Within PBEsol+DMFT, the (0001) surface of Y4RuIr2 [R-3m] (15.5 Å film) is found to have a Sommerfeld coefficient γ of 10.801 mJ/(mol K²).

Within r2SCAN+rVV10, Sr4YSe5 [I4/m] is found to have an energy above the hull (EAH) of 36 meV per atom, a crystal binding energy relative to isolated atoms of 4.85 eV per atom, a N(E_F) of 0.26 per eV per atom, a γ_bare of 6.1 mJ/(mol K²) and a ρ of 4.85 g/cm^3.

Sr2Au4Zn3Si [P-4m2] was studied in r²SCAN, where its energy above the hull (EAH) equals 27 meV per atom, its crystal binding energy relative to isolated atoms equals 3.18 eV per atom, its N(E_F) equals 0.31 per eV per atom, its γ_bare equals 7.3 mJ/(mol K²), its ρ equals 9.44 g/cm^3 and its SOC-corrected formation energy equals -0.557 eV per atom.

Within PBEsol+DMFT, rutile VO2 [P42/mnm] is found to have a Sommerfeld coefficient γ of 21.108 mJ/(mol K²).

a V(001) slab [Pm-3n] (4.1 Å film) was studied in PBEsol+DMFT, where its Sommerfeld coefficient γ equals 6.676 mJ/(mol K²).

Within PBEsol+DMFT, CuO2Br [R-3m] is found to have a Sommerfeld coefficient γ of 26.344 mJ/(mol K²).

Ru2GeAs [Pmc21] was studied in r²SCAN, where its energy above the hull (EAH) equals 18 meV per atom, its crystal binding energy relative to isolated atoms equals 5.12 eV per atom, its N(E_F) equals 0.36 per eV per atom, its γ_bare equals 3.44 mJ/(mol K²) and its ρ equals 9.79 g/cm^3.

RbEuF3 [R-3c] was studied in r²SCAN, where its energy above the hull (EAH) equals 51 meV per atom, its crystal binding energy relative to isolated atoms equals 4.66 eV per atom, its N(E_F) equals 0.26 per eV per atom, its γ_bare equals 3.10 mJ/(mol K²) and its ρ equals 4.78 g/cm^3.

Within r²SCAN, Li4La3Ge4 [Immm] is found to have an energy above the hull (EAH) of 0.0 meV per atom, a crystal binding energy relative to isolated atoms of 3.82 eV per atom, a N(E_F) of 0.28 per eV per atom, a γ_bare of 7.3 mJ/(mol K²) and a ρ of 5.15 g/cm^3.

BiCu3S4 [Pmn21] was studied in r²SCAN, where its Cv (T = 50 K) equals 64.0 J/(mol K), its Cv (T = 100 K) equals 120.8 J/(mol K), its Cv (T = 200 K) equals 170.4 J/(mol K), its Cv (T = 298 K) equals 185.6 J/(mol K), its Cv (T = 600 K) equals 196.0 J/(mol K) and its Cv (T = 1000 K) equals 198.4 J/(mol K).

MgGaAs [Cmcm] was studied in r²SCAN, where its energy above the hull (EAH) equals 108 meV per atom, its crystal binding energy relative to isolated atoms equals 2.91 eV per atom, its N(E_F) equals 0.13 per eV per atom, its γ_bare equals 0.90 mJ/(mol K²) and its ρ equals 4.57 g/cm^3.

Within r²SCAN, Ta3B4 [Immm] is found to have a volume V at T = 300 K of 10.39 Å³/atom, a density ρ at T = 300 K of 13.38 g/cm^3, a bulk modulus K_0 in the static approximation of 307 GPa, a B(0 K) of 301 GPa, a B(300 K) of 298 GPa and a heat capacity C_p at 300 K of 126.0 J/(mol K). In experiments on it, the volume is 10.30 Å³/atom (diffraction) and the density is 13.5 g/cm³ (D7b, orthorhombic).

Ca2V2O7 [P-1] was studied in r2SCAN+rVV10, harmonic, where its highest lattice vibrational frequency from the r2SCAN meta-GGA equals 998 cm⁻¹, its DFT (r2SCAN) vibrational entropy at T = 298 K equals 211 J/(mol K), its frequency of the most unstable phonon mode from r2SCAN (negative, or 0 if all modes are stable) equals 0 cm⁻¹ and its harmonic volumetric heat capacity at 298 K (dispersion-corrected r2SCAN) equals 2.374 MJ/(m³·K). In the lab, it shows a standard entropy of 220.5 J/(mol K) (298 K).

Within r²SCAN, Ca2Mg3Zn4 [C2/m] is found to have an energy above the hull (EAH) of 79 meV per atom, a crystal binding energy relative to isolated atoms of 1.83 eV per atom, a N(E_F) of 0.49 per eV per atom, a γ_bare of 10.44 mJ/(mol K²) and a ρ of 3.48 g/cm^3.

Ti5Se4 [I4/m] was studied in PBEsol+DMFT, where its Sommerfeld coefficient γ equals 22.698 mJ/(mol K²).

Within PBEsol+DMFT, Hf2MnB2 [P4/mbm] is found to have a Sommerfeld coefficient γ of 4.190 mJ/(mol K²).

CePdAl [P-62m] was studied in r²SCAN, where its crystal binding energy relative to isolated atoms equals 4.69 eV per atom, its N(E_F) equals 1.30 per eV per atom, its γ_bare equals 9.18 mJ/(mol K²) and its ρ equals 7.18 g/cm^3. In experiments on it, the Sommerfeld coefficient is 134.1 mJ/(mol K²) (in 7 T along c, 4f part, extrapolated to 0 K, specific heat).

Within r²SCAN, SrAgSn [P-6m2] is found to have an energy above the hull (EAH) of 20 meV per atom, a crystal binding energy relative to isolated atoms of 3.20 eV per atom, a N(E_F) of 0.26 per eV per atom, a γ_bare of 1.86 mJ/(mol K²), a ρ of 6.28 g/cm^3 and a SOC-corrected formation energy of -0.559 eV per atom.

MoNi3 [Pmmn] was studied in r²SCAN, where its Cv (T = 50 K) equals 14.4 J/(mol K), its Cv (T = 100 K) equals 52.0 J/(mol K), its Cv (T = 200 K) equals 83.2 J/(mol K), its Cv (T = 298 K) equals 91.6 J/(mol K), its Cv (T = 600 K) equals 97.6 J/(mol K) and its Cv (T = 1000 K) equals 99.2 J/(mol K).

Fe3PbSb2 [P-6m2] was studied in PBEsol+DMFT, where its Sommerfeld coefficient γ equals 247.74 mJ/(mol K²).

HfCo2Sn2 [Pmmn] was studied in r²SCAN, where its energy above the hull (EAH) equals 92 meV per atom, its crystal binding energy relative to isolated atoms equals 4.69 eV per atom, its N(E_F) equals 0.27 per eV per atom, its γ_bare equals 3.25 mJ/(mol K²), its ρ equals 10.17 g/cm^3 and its SOC-corrected formation energy equals -0.220 eV per atom.

Within r2SCAN+rVV10, SrYScTe4 [P2/m] is found to have a phonon contribution to the entropy (T = 50 K) of 46.9 J/(mol K), a phonon contribution to the entropy (T = 100 K) of 124.6 J/(mol K), a phonon contribution to the entropy (T = 200 K) of 230.3 J/(mol K), a phonon contribution to the entropy (T = 298 K) of 296.8 J/(mol K), a phonon contribution to the entropy (T = 600 K) of 417.2 J/(mol K) and a phonon contribution to the entropy (T = 1000 K) of 506.1 J/(mol K).

W3VCN [Imm2] (+3% biaxial strain in the (010) plane) was studied in PBEsol+DMFT, where its Sommerfeld coefficient γ equals 6.348 mJ/(mol K²).

Within r²SCAN, HfZrGa2 [I41md] is found to have an energy above the hull (EAH) of 0.0 meV per atom, a crystal binding energy relative to isolated atoms of 5.10 eV per atom, a N(E_F) of 0.43 per eV per atom, a γ_bare of 4.04 mJ/(mol K²), a ρ of 9.03 g/cm^3 and a SOC-corrected formation energy of -0.664 eV per atom.

Within r²SCAN, TiNiZn5 [P4/mmm] is found to have an energy above the hull (EAH) of 33 meV per atom, a crystal binding energy relative to isolated atoms of 2.60 eV per atom, a N(E_F) of 0.16 per eV per atom, a γ_bare of 2.66 mJ/(mol K²) and a ρ of 7.07 g/cm^3.

Within PBEsol+DMFT at 600 K with a fixed double counting, Nb4FeP [P4/mcc] (double counting: fixed, bands: pbesol, kelvin: 600) is found to have a DMFT magnetic-ion character of the band-edge states (lesser of the two edge values, 0 if there is no gap or a broad band defines it) of 0.00 % and an electronic heat capacity coefficient by DMFT of 17.4 mJ/(mol K²).

Tb3Co2Ge3 [Cmcm] was studied in r²SCAN, where its energy above the hull (EAH) equals 13 meV per atom, its N(E_F) equals 0.32 per eV per atom, its γ_bare equals 6.08 mJ/(mol K²), its ρ equals 8.79 g/cm^3 and its μ_net without 4f moments equals 0.00 μB per formula unit.

Pd3Se4 [C2/m] (-1% uniaxial strain along [100]) was studied in PBEsol+DMFT, where its Sommerfeld coefficient γ equals 7.392 mJ/(mol K²).

Within GGA-PBEsol, β-TeO3 (at 6 GPa) is found to have a 298.15 K entropy of 62.96 J/(mol K). In the lab, TeO3 (R-3c) at ambient pressure shows a standard entropy of 63.48 J/(mol K) (298 K).

Within r²SCAN, Ca11Fe2N10 [Cm] is found to have a Cv (T = 50 K) of 69 J/(mol K), a Cv (T = 100 K) of 214 J/(mol K), a Cv (T = 200 K) of 391 J/(mol K), a Cv (T = 298 K) of 467 J/(mol K), a Cv (T = 600 K) of 540 J/(mol K) and a Cv (T = 1000 K) of 561 J/(mol K).

Within PBEsol+DMFT, SmYCo [Immm] is found to have a Sommerfeld coefficient γ of 10.017 mJ/(mol K²).

amorphous Ga62Zn38 oxide was studied in r2SCAN+rVV10 (remark: a learned potential made the glass), where its vibrational entropy (300 K) equals 2.51 k_B per atom and its vibrational zero-point energy equals 66.7 meV per atom.